{"formula": "Ta3MoN2", "sg": "P3m1, trigonal", "xc": "PET-OMat-S (machine-learned potential)", "lowest optical phonon at the zone centre (negative if imaginary) [cm⁻¹]": 39.12}
{"formula": "SnSe2(0001) (P-3m1)/Mg2Ge(111) (Fm-3m) stack", "xc": "r²SCAN+rVV10", "work of separation [J/m²]": 0.76, "shortest distance across [Å]": 2.66}
{"formula": "Ag2Cu7 (110)", "sg": "I4/mmm, tetragonal", "case": "5.8 Å film", "xc": "DFT-PBEsol", "work function [eV]": 4.70}
{"formula": "monolayer ZrSeS stacked on monolayer PtTe2", "xc": "HSE06 with r²SCAN's spin-orbit shift", "remark": "unreliable, as it has next to no gap", "calculated lower sheet's gap [eV]": 0.646, "calculated upper sheet's gap [eV]": 1.38}
{"formula": "CdS0.75Te0.25/In0.9375Al0.0625As0.6875P0.3125 on GaSb(110)", "xc": "HSE06+SOC", "remark": "this method failed a lab check: barrier for electrons", "electron barrier from the first layer into the second [eV]": -0.266}
{"formula": "CdI2-type HfSe2", "xc": "DFT-r2SCAN", "calculated smallest direct gap [eV]": 1.772, "experimental value": "smallest direct gap 2.02 eV (1T, reflectivity)"}
{"formula": "Ca2Ag3Sn4", "sg": "Fmmm, orthorhombic", "xc": "DFT-r2SCAN", "electrons per atom (filled shells, Ag 4d)": 9.8, "band centre from the Fermi level (filled shells, Ag 4d) [eV]": -5.32, "electrons per atom (filled shells, Sn 5s)": 1.7, "band centre from the Fermi level (filled shells, Sn 5s) [eV]": -7.14, "electrons per atom (filled shells, Sn 5p)": 3.0, "band centre from the Fermi level (filled shells, Sn 5p) [eV]": -2.87}
{"formula": "BaLa2ZnO5", "sg": "I4/mcm, tetragonal", "case": "face: (0 0 1)", "xc": "a learned potential, on slabs that it relaxed and DFT didn't", "mean surface energy of the equilibrium shape, from slabs that a learned potential relaxed and DFT didn't [J/m²]": 1.20, "share of the equilibrium shape on its main form of face, from slabs that a learned potential relaxed and DFT didn't [%]": 27, "flatness of the equilibrium shape, from slabs that a learned potential relaxed and DFT didn't": 1.03, "elongation of the equilibrium shape, from slabs that a learned potential relaxed and DFT didn't": 1, "sphericity of the equilibrium shape, from slabs that a learned potential relaxed and DFT didn't": 0.96, "share of the equilibrium shape on {001}, from slabs that a learned potential relaxed and DFT didn't [%]": 0.00}
{"formula": "Sr5Ni2Pd11", "sg": "R-3m", "xc": "DFT-r2SCAN", "shear modulus [GPa]": 38, "Young's modulus [GPa]": 101}
{"formula": "TiFe4Au", "sg": "F-43m, cubic", "xc": "MACE-MPA-0 (machine-learned potential)", "formation energy [eV/atom]": -0.12}
{"formula": "Bi2(SO4)3", "sg": "R-3", "xc": "DFT-HSE06", "formation energy [eV/atom]": -1.39, "experimental value": "Bi2(SO4)3 (phase not stated): formation enthalpy -2544.3 kJ/mol, or -1.5512 eV/atom (298 K)"}
{"formula": "KInTe2", "sg": "I4/mcm, tetragonal", "xc": "r²SCAN+SOC", "remark": "The undoped crystal's own electrons and holes change the coefficient by 10 μV/K or more up to 10¹⁸ per cm³ at 900 K, and the second set's often at heavier doping and lower temperature too. Those values hang on the gap, and on giving electrons and holes the same relaxation time. r2SCAN usually makes a gap too narrow. HSE06 gives these bands a gap of 1.58 eV", "undoped Seebeck coefficient (a, 900 K) [μV/K]": -322, "undoped Seebeck coefficient (c, 900 K) [μV/K]": -487}
{"formula": "ScFeZn", "sg": "Imma", "xc": "DFT-r2SCAN", "states at the Fermi level [per eV per atom]": 0.64}
{"formula": "Mg4PuN5", "sg": "I4/m, tetragonal", "xc": "DFT-r2SCAN", "energy above hull [meV/atom]": 0.0, "cohesive energy [eV/atom]": 4.43, "density [g/cm³]": 6.31, "formation energy with spin-orbit coupling [eV/atom]": -1.080}
{"formula": "Sr2Au", "sg": "Fm-3m, cubic", "xc": "WC", "volume [Å³/atom]": 34.9}
{"formula": "KNb3O8", "sg": "Cmcm, orthorhombic", "case": "on the r2SCAN structure", "xc": "B3LYP", "calculated band gap [eV]": 4.45, "experimental value": "optical gap 3.06 eV (solid-state synthesis, photocatalyst powder)"}
{"formula": "Ni3B(001) (Pnma)/Ba2ZrS4(001) (I4/mmm) stack", "xc": "r²SCAN+rVV10", "remark": "this method failed a lab check: work of separation", "work of separation [J/m²]": 1.63}
{"formula": "ThCu5Sb3", "sg": "Pm, monoclinic", "xc": "r²SCAN+rVV10", "density [g/cm³]": 8.83, "energy above competing phases [meV/atom]": 44, "cohesive energy [eV/atom]": 4.21, "states at Fermi level [per eV per atom]": 0.29}
{"formula": "Ti3PdAu", "sg": "I4mm, tetragonal", "xc": "DFT-r2SCAN", "states at Fermi level with spin-orbit coupling [per eV per atom]": 0.58}
{"formula": "HfAu4", "sg": "I4/mmm", "case": "on the lattice of NbAu4", "xc": "AM05", "calculated band gap [eV]": 0.00}
{"formula": "CoAs2", "sg": "P21/c, monoclinic", "case": "H interstitial defect, in the growth that favours it most", "xc": "r²SCAN with HSE06 band edges", "formation energy with Fermi level at valence band top (charge +1) [eV]": 1.23, "formation energy with Fermi level at valence band top (charge 0) [eV]": 1.50}
{"formula": "CoGa2", "sg": "P4/mmm, tetragonal", "xc": "DFT (LDA)", "density [g/cm³]": 8.19, "energy above competing phases [meV/atom]": 48, "states at Fermi level [per eV per atom]": 0.40}
{"formula": "CaNi4P2", "sg": "P42/mnm, tetragonal", "xc": "DFT-r2SCAN", "elastic constant (C11) [GPa]": 237, "elastic constant (C12) [GPa]": 110, "elastic constant (C13) [GPa]": 130, "elastic constant (C33) [GPa]": 261, "elastic constant (C44) [GPa]": 101, "elastic constant (C66) [GPa]": 95.5}
{"formula": "Ru2P", "sg": "P-62m, hexagonal", "xc": "DFT-r2SCAN", "remark": "elastically unstable", "density [g/cm³]": 9.80, "experimental value": "Ru2P (Pnma): density 9.855 g/cm³ (x-ray)"}
{"formula": "LiVP2O7", "sg": "P21, monoclinic", "case": "at 600 K", "xc": "r²SCAN+U", "median free path (heat carriers) [nm]": 23, "median speed (heat carriers) [km/s]": 3.6, "median lifetime (heat carriers) [ps]": 5.2}
{"formula": "C3H9N9O2", "sg": "P21", "xc": "r²SCAN+rVV10", "electron effective mass [m_e]": 14.00}
{"formula": "RbTlF4", "sg": "Pbcm, orthorhombic", "xc": "DFT-r2SCAN", "electron density of states mass [m_e]": 0.74, "effective density of conduction states at 300 K [per cm³]": 1.6e+19, "distance to the next conduction band [eV]": 1.28, "hole mass [m_e]": 3.5, "hole density of states mass [m_e]": 3.4, "effective density of valence states at 300 K [per cm³]": 1.6e+20}
{"formula": "AgHg3", "sg": "Cmcm, orthorhombic", "xc": "revTPSS", "magnetic moment [μB/atom]": 0.00}
{"formula": "Rb2GaPu3O12", "sg": "C2/m, monoclinic", "xc": "r²SCAN+U", "magnetisation [T]": 0.11}
{"formula": "ReO2F3", "sg": "P21/c, monoclinic", "xc": "r²SCAN+rVV10", "elastic constant (C44) [GPa]": 22.6, "elastic constant (C55) [GPa]": 18.5, "elastic constant (C66) [GPa]": 14.9, "elastic constant (C15) [GPa]": 2.6, "elastic constant (C25) [GPa]": -2.0, "elastic constant (C35) [GPa]": 3.2}
{"formula": "Cd2ZnS3", "sg": "Imm2, orthorhombic", "xc": "HSE06+D3", "calculated least direct gap [eV]": 2.46, "calculated band gap with spin-orbit coupling [eV]": 2.45, "density [g/cm³]": 4.73, "energy above competing phases [meV/atom]": 9}
{"formula": "BaScS2F", "sg": "P4/mmm, tetragonal", "case": "electron carriers", "xc": "HSE06+SOC", "Seebeck coefficient at 300 K (doping 1e+18 per cm³) [μV/K]": -420, "Seebeck coefficient at 300 K (doping 1e+19 per cm³) [μV/K]": -228, "Seebeck coefficient at 300 K (doping 1e+20 per cm³) [μV/K]": -78, "Seebeck coefficient at 300 K (doping 1e+21 per cm³) [μV/K]": -23}